DFT results

When Fe2TiO5 (alloy, Cmcm) is measured, the band gap is 1.81 eV (diffuse reflectance). At the PBEsol+U+V (U and V by linear response) level, Fe$_2$TiO$_5$ [P$\bar{1}$] (element: Fe) shows a band gap calculated with PBEsol+U+V of 2.58 eV.